With HSE06, we obtain for orthorhombic cadmium metatitanate (Pnma, No. 62) (+1.6% uniaxial strain along [001], other dimensions held) a theoretical band gap of 3.65 eV. As measured, unstrained CdTiO3 (Pnma) has a band gap of 2.8 eV (powder, diffuse reflectance).
Calculations on CdZn2Se3 (P3m1) (at 3 GPa) with SCAN+rVV10 yield a theoretical band gap of 1.33 eV.
With HSE06, we obtain for the (100) surface of PdAuAgIn (I-4m2) (10.4 Å film) a theoretical band gap of 0.00 eV.
Calculations on YbLuCo4 (I-4m2) with PBEsol yield a theoretical band gap of 0.00 eV.
With r2SCAN, we obtain for orthorhombic NaTlSnO4 (Pnma) a theoretical band gap of 0.99 eV.
Calculations on chromium(III) vanadate-III with HSE06 yield a theoretical band gap of 3.87 eV. In the lab, it shows an optical gap of 2.62 eV (from a Tauc plot for direct transitions, at room temperature, by optical absorption, on a pressed polycrystalline pellet).
With HISS, we obtain for tetragonal CuHg<sub>2</sub>InSe<sub>4</sub> (I-4, No. 82) (+1% biaxial strain in the (001) plane, other dimensions held) a theoretical band gap of 0.68 eV.
Calculations on orthorhombic NdLuSc<sub>2</sub>O<sub>6</sub> (Pmn2<sub>1</sub>, No. 31) with DD-RSH-CAM (remark: 4f levels left out) yield a theoretical band gap of 7.63 eV.
With HSE06, we obtain for rhombohedral InGeSe (R-3m, No. 166) a theoretical band gap of 0.78 eV.
With G₀W₀@HSE06, we obtain for monoclinic tin hexaselenohypodiphosphate (P2<sub>1</sub>/c, No. 14) (on the r2SCAN+rVV10 structure) a theoretical band gap of 2.10 eV. When it is measured, the band gap is 1.73 eV (single crystal).
Calculations on trigonal ordered Sn<sub>0.25</sub>Si<sub>0.75</sub> (P3m1, No. 156) (-0.75% biaxial strain in the (0001) plane) with TASK yield a theoretical band gap of 0.43 eV.
With r2SCAN, we obtain for rhombohedral caesium hexabromoniobate(V) (R-3m, No. 166) (on the lattice of CsNbCl6) a theoretical band gap of 1.27 eV.
With HSEsol, we obtain for tetragonal LiNbIrAl (P-42m, No. 111) a theoretical band gap of 0.00 eV.
Calculations on AsPSe4 (C2/c) with HSE06 yield a theoretical band gap of 1.45 eV.
Calculations on hexagonal HfPtAl (P6<sub>3</sub>/mmc, No. 194) (on the lattice of TiPtAl) with AM05 yield a theoretical band gap of 0.00 eV.
With HISS+SOC, we obtain for trigonal LaCu<sub>2</sub>InO<sub>4</sub> (P-3m1, No. 164) (-1.5% biaxial strain in the (0001) plane) a theoretical band gap of 2.59 eV.